Calculated properties

PtCuAl$_3$ (P3m1, No. 156)
functional: r2SCAN
density of states within about 0.2 eV of the Fermi level: 0.186 states/eV per atom
shear modulus (Hill average): 80.27 GPa
Young's modulus (Hill average): 201.6 GPa
elastic constant C11: 229.6 GPa
elastic constant C12: 90.09 GPa
elastic constant C13: 71.95 GPa

NbAl$_2$Ir (P4/mmm, No. 123)
functional: r2SCAN
elastic Debye temperature: 391.0 K

Li$_3$Ag$_9$Au$_4$Te$_8$ (C2, No. 5)
functional: r²SCAN+rVV10
bulk modulus: 45 GPa

NaNi2As2 (I4/mmm)
functional: r2SCAN
calculated band gap: 0.0 eV

Li2AuGa (F-43m), neutral Li-on-Ga antisite, 32-atom cell, from the pure elements
functional: LDA
remark: doubtful: it includes the strain energy of another functional's geometry
defect formation energy: 0.6 eV

ZrNbTe$_2$I$_2$ (Imm2, No. 44)
functional: r²SCAN+rVV10
largest atomic moment: 0.69 μB
magnetisation: 0.00 T
lead of parallel spins over the best other order: -71 meV per magnetic atom

InCl (indium monochloride) (Fm-3m, No. 225)
functional: HSE06
calculated band gap: 2.0 eV

NdNi4B (P6/mmm)
functional: PBE
shear modulus: 72 GPa
Young's modulus: 186 GPa

antiperovskite Sc3InC (Pm-3m)
functional: PBE
energy of formation: -0.7 eV/atom

KSc$_2$F$_7$ (C2/m, No. 12)
functional: G0W0@r²SCAN
least direct gap by G0W0 from r2SCAN: 11.03 eV
excess of the least direct gap over the band gap by G0W0 from r2SCAN: 0.00 eV

B1 calcia, external pressure of 15 GPa
functional: PBE+D3
volume: 12 Å³/atom
measured: CaO (Fm-3m) at ambient pressure: volume 13.92 Å³/atom (300 K, diffraction)

VTcBr2Cl4 (C2)
functional: r²SCAN+U+rVV10
exfoliation energy: 13.2 meV/Å²

wurtzite AlN (P63mc), -2.25% biaxial strain in the (0001) plane, other dimensions held
functional: LDA
hole mass (harmonic mean over directions): 0.822 m_e
energy relative to the unstrained cell: 19.62 meV/atom
mean in-plane stress, positive in tension: -13.49 GPa

EuHPO$_4$ (P2$_1$/m, No. 11)
functional: r²SCAN+rVV10
energy of formation: -2.6 eV/atom

LaSnTe$_3$ (P4/nmm, No. 129), (111)-oriented surface
functional: r²SCAN+rVV10
work function: 4.3 eV

ordered SiNI$_{0.5}$Br$_{0.5}$ (Pc, No. 7)
functional: HSE06
calculated least direct gap: 4.53 eV

wurtz-stannite CZSiS
functional: r²SCAN, at 0 K, by one route
spontaneous polarisation: 69.2 μC/cm²

LiNbOF$_4$ (C2, No. 5)
functional: r2SCAN
density: 3.39 g/cm³
energy above competing phases: 5 meV/atom
cohesive energy: 5.32 eV/atom

ThMnCo$_4$ (P-6m2, No. 187)
functional: r2SCAN
largest atomic moment: 3.21 μB
magnetisation: 1.19 T
size of the spin polarisation at Fermi level: 64 %
lead of parallel spins over the best other order: 62 meV per magnetic atom

α-titanium (P6$_3$/mmc, No. 194), external pressure of 5 GPa
functional: PBEsol
change in volume: -3.846 %

ordered NiGe$_{0.5}$Si$_{0.5}$ (P2$_1$/m, No. 11), (001)-oriented surface, 17.0 Å slab
functional: LDA
remark: doubtful: it includes the strain energy of another functional's geometry
surface energy: 1.9 J/m2

AcRuGe$_2$ (Cmcm, No. 63)
functional: r2SCAN
volume: 22 Å³/atom

Ca$_2$ThSb$_2$I$_2$ (R-3m, No. 166), carriers: electrons
functional: a calculation of masses (PBEsol's bands fitted to HSE06's, without spin-orbit coupling)
electron mass in HSE06, in the lightest direction: 0.32 mₑ
electron mass in HSE06, in the heaviest direction: 1.98 mₑ
density-of-states mass of the electrons in HSE06: 1.50 mₑ
assured density-of-states mass of the electrons in HSE06: 1.50 mₑ
complexity factor of the electrons in HSE06: 6.1
assured complexity factor of the electrons in HSE06: 6.1

alpha-diplatinum silicide
functional: PBEsol
resistivity times mean free path, ρλ (in the basal plane): 17.41 10⁻¹⁶ Ω m²
resistivity times mean free path, ρλ (along c): 6.254 10⁻¹⁶ Ω m²

KBiTi2O6 (P1)
functional: r2SCAN
density: 5.88 g/cm³
cohesive energy: 5.61 eV/atom
measured: K0.5Bi0.5TiO3 (alloy, tetragonal, P4mm): density 5.77 g/cm³ (ceramic, 298 K, X-ray density, powder XRD Rietveld)

MnPdCuSn (R-3m, No. 166)
functional: r2SCAN
spin polarisation of the current: 58 %
lowest plasma frequency of any direction: 5.46 eV
highest plasma frequency of any direction: 5.87 eV
resistivity times mean free path: 12.7 10⁻¹⁶ Ω m²
resistivity times mean free path, along the best axis: 12.3 10⁻¹⁶ Ω m²
resistivity times mean free path, along the worst axis: 13.6 10⁻¹⁶ Ω m²

CsCaAs (P4/nmm)
functional: r2SCAN
volume: 37 Å³/atom

K$_2$CaF$_4$ (I4/mmm, No. 139)
functional: r2SCAN
lowest optical phonon at the zone centre (negative if imaginary): -38.84 cm⁻¹

LaRuRhAs$_2$ (I-4m2, No. 119)
functional: r2SCAN
volume: 19 Å³/atom

YTiO$_2$N (P6$_3$/mmc, No. 194)
functional: r²SCAN+rVV10
density: 4.87 g/cm³
cohesive energy: 7.02 eV/atom

ScBr3 (R-3)
functional: HSE06
calculated least direct gap: 4.41 eV
measured: optical gap 3.5 eV (p to d band edge, approximate, optical absorption)

Tl$_2$O (dithallium oxide) (R-3m, No. 166)
functional: HSE06
calculated least direct gap: 0.78 eV
calculated band gap with spin-orbit coupling: 0.66 eV